First-principles data

Within r2SCAN, Pd4MgCa2P3 in P-4m2 is found to have an atomic volume of 17.6 Å³ per atom.
C17H18N2O in P-1 was studied in r²SCAN+rVV10, where its atomic volume equals 8.9 Å³ per atom.
LaScO3 in R3c was studied in r2SCAN, where its atomic volume equals 13.3 Å³ per atom. In experiments on LaScO3 (Pnma), the volume is 13.31 Å³/atom (diffraction).
CuZrBa in P4/nmm was studied in r²SCAN+SOC, where its atomic volume equals 27.7 Å³ per atom.
CaFe2C2 in I4/mmm (at 2 GPa) was studied in MACE-MPA-0 (machine-learned potential), where its atomic volume equals 11.7 Å³ per atom.
Pt3Cr in P63/mmc was studied in MACE-MPA-0 (machine-learned potential), where its atomic volume equals 15.0 Å³ per atom. In experiments on Pt3Cr (Pm-3m), the volume is 14.52 Å³/atom (diffraction).
In5AgY6 in Cmmm (+1.6% uniaxial strain along [001]) was studied in PET-MAD-S 1.6 (machine-learned potential), where its atomic volume equals 26.2 Å³ per atom.
Within MACE-MPA-0 (machine-learned potential), SrSiOSe2 in P212121 is found to have an atomic volume of 24.0 Å³ per atom.